r2SCAN meta-GGA predicts that a (112) slab of Si$_{2}$BP (I$\bar{4}$2d, tetragonal) (Si-terminated, with Si and BP beneath, from the bulk band edges) has a surface ionization potential (IP) of 5.3 eV.
r2SCAN+rVV10 gives fcc Au(100) on tetragonal CrO$_{2}$(100) an ideal work of separation (W$_{sep}$) of 1.14 J/m^2, a minimum atom–atom distance between film and substrate of 2.18 Å and a V$_{CPD}$ of -1.35 eV.
r2SCAN meta-GGA predicts that NiFeLa$_{2}$Si$_{4}$ (Amm2, orthorhombic) has an incompressibility of 104 GPa.
r2SCAN+rVV10 with HSE06 band edges gives vanadium replacing Mg in ZnMg$_{3}$Te$_{4}$ (P$\bar{4}$3m, cubic) a number of singly occupied orbitals in the +1 charge state of 2, a number of singly occupied orbitals in the 0 charge state of 3 and a number of singly occupied orbitals in the -1 charge state of 4.
Experiment gives Al2Se3 (Cc) a volume of 24.63 Å³/atom (diffraction). r2SCAN+rVV10 gives Al$_{2}$Se$_{3}$ (P3m1, trigonal) an average volume per atom of 23 A^3/atom.
DFT (PBEsol) gives NiCoRhTi (Pmmm, orthorhombic) an average volume per atom of 12 A^3/atom.
r2SCAN meta-GGA predicts that Mg4PdAg2 (R-3m) has an electronic DOS in a window of about ±0.2 eV centered on the Fermi energy of 0.354 states/eV per atom.
r2SCAN+U gives OsAlCoO$_{6}$ (P$\bar{3}$1c, trigonal) a number of electrons in occupied 2p states per O atom of 4.9 and a centroid of the occupied O 2p PDOS (E$_{F}$ = 0) of -4.14 eV.
r2SCAN+rVV10 predicts that C7H13Br3OTe (P-1) has an electric field gradient (EFG) V$_{zz}$ at oxygen nuclei of -16.7 ×10²¹ V/m², an O-site field-gradient asymmetry parameter of 0.91, a modulus of the oxygen nuclear quadrupole coupling e²Qq/h of 10.3 MHz, a highest-frequency O NQR line of 2.78 MHz, an electric field gradient (EFG) V$_{zz}$ at tellurium nuclei of -55.1 ×10²¹ V/m² and a Te-site field-gradient asymmetry parameter of 0.86.
r2SCAN meta-GGA gives La3Ag9Zn2 (Immm) a lanthanum 5d density of states at the Fermi energy per eV per lanthanum atom of 1.20, a lanthanum 4f density of states at the Fermi energy per eV per lanthanum atom of 0.13, a silver 4d density of states at the Fermi energy per eV per silver atom of 0.037 and a zinc 3d density of states at the Fermi energy per eV per zinc atom of 0.006.
r2SCAN+U+rVV10 predicts that CsTlCuCl6 (C2) has a μ$_{0M}$ of 0.041 T.
r2SCAN+rVV10 predicts that SbSe$_{2}$ (C2/m, monoclinic) has a 44 component of the elastic stiffness tensor in Voigt notation of 7.5 GPa, a 55 component of the elastic stiffness tensor in Voigt notation of 12.3 GPa, a 66 component of the elastic stiffness tensor in Voigt notation of 22.8 GPa, a 15 component of the elastic stiffness tensor in Voigt notation of 4.0 GPa, a 25 component of the elastic stiffness tensor in Voigt notation of -1.2 GPa and a 35 component of the elastic stiffness tensor in Voigt notation of -0.3 GPa.
HSE06 hybrid DFT predicts that F replacing O in TaO glass (atomic ratio Ta:O = 28.6:71.4) (⟨…⟩ over sites) (remark: this method failed its lab check; a learned potential made the glass) has a charge-state transition level (+1/0) referenced to the VBM of 4.59 eV and a charge-state transition level (+1/0) under the CBM of 0.30 eV.
r2SCAN meta-GGA predicts that Ca replacing Sr in WSrO$_{4}$ (C2/c, monoclinic) (on 1 of 4 sublattice sites) has a unit-cell edge length a of 7.636 Å, a cell length b of 11.79 Å, a c-axis lattice parameter of 5.400 Å, an average nearest-neighbor distance at the 8-coordinate dopant site of 2.519 Å and a volumetric strain based on volume per atom of -2.815 %.
HSE06 hybrid DFT predicts that Au$_{2}$PtAl$_{3}$ (P4/mmm, tetragonal) has a calculated E$_{gap}$ of 0.0 eV.
r2SCAN meta-GGA predicts that a neutral In vacancy in YCo2In (Pmma) (In-rich) has a formation energy of the unrelaxed defect of 1.97 eV and a total moment difference (final − initial) of 0.3 Bohr magnetons.
mTASK gives Al$_{2}$La$_{2}$SeS$_{3}$ (Pm, monoclinic) (remark: doubtful) a harmonic mean of the directional hole effective masses of 0.645 m0.
r2SCAN meta-GGA gives AuMgYb (Pnma, orthorhombic) (remark: metallic, and in good metals electrons carry most of the heat) a K/μ of 2.42, a speed of sound (longitudinal) of 3.17 km/s, a sound velocity v$_{T}$ (shear mode) of 1.64 km/s, an average elastic wave velocity v$_{m}$ of 1.83 km/s, a Debye temp. of 192 K and an amorphous limit of the lattice thermal conductivity of 0.45 W/m-K.
r2SCAN meta-GGA gives Sc$_{6}$SeO$_{12}$ (R$\bar{3}$, rhombohedral) (temperature: 600 K) a size of cubic forces relative to harmonic forces in per cent for classical thermal motion of 18, a % of heat-carrying phonon scattering from 4ph processes of 14 and an off-diagonal contribution to lattice thermal conductivity in percent of 27.
HSE06 hybrid DFT predicts that SnSe2 (I-42d) (-3% uniaxial strain along [110]) has a lowest optical phonon frequency at Γ (imaginary shown as negative) of 40.92 cm^-1.
Measurements on BaB2O4 (R3c) find a static permittivity of 6.7 (β, in the basal plane, constant stress). DFT (PBEsol) predicts that β-BBO (BaB$_{2}$O$_{4}$) has a static dielectric constant ε$_{0}$ of 8.
r2SCAN+rVV10 shifted to the HSE06 gap gives NpCaLi$_{2}$Te$_{4}$ (P2/m, monoclinic) a refractive index at 589 nm for light polarized at 26° to a of 2.74, a n$_{b}$(589 nm) of 2.84 and an index of refraction at 589 nm for light polarized 45° from the c-axis of 2.86.
DFT-LDA gives LaLi$_{3}$As$_{2}$ (P$\bar{3}$m1, trigonal) (remark: doubtful: it includes the strain energy of another functional's geometry) a ΔE$_{f}$ of -1.1 eV per atom.
r2SCAN+rVV10 with HSE06 band edges predicts that Nb replacing Hf in 1T-HfSe$_{2}$ (P$\bar{3}$m1, trigonal) has a charge-state transition level (+1/0) referenced to the VBM of 0.50 eV, a charge-state transition level (+1/0) under the CBM of 0.66 eV, a charge-state transition level (0/-1) referenced to the VBM of 0.81 eV and a charge-state transition level (0/-1) under the CBM of 0.34 eV.